With r2SCAN shifted to the HSE06 gap, we obtain for β-Cu2V2O7 a long-wavelength refractive index of 2.09, a clamped-ion dielectric permittivity ε(∞) of 4.36, a 589 nm refractive index of 2.17, a double refraction at long wavelengths of 0.241, a Δn at 589 nm of 0.282 and a ν_d of 18. When it is measured, the refractive index is 2.055 (β, at 589 nm). With r2SCAN+rVV10 shifted to the HSE06 gap, we obtain for BaGa4Se7 in Pc a long-wavelength refractive index of 2.53, a clamped-ion dielectric permittivity ε(∞) of 6.41, a 589 nm refractive index of 2.71, a double refraction at long wavelengths of 0.060, a Δn at 589 nm of 0.083 and a direct absorption edge (α = 1 μm⁻¹) of 2.79 eV. Experiment gives it a refractive index of 2.5244 (at 1970 nm, greatest principal value, 298 K, prism).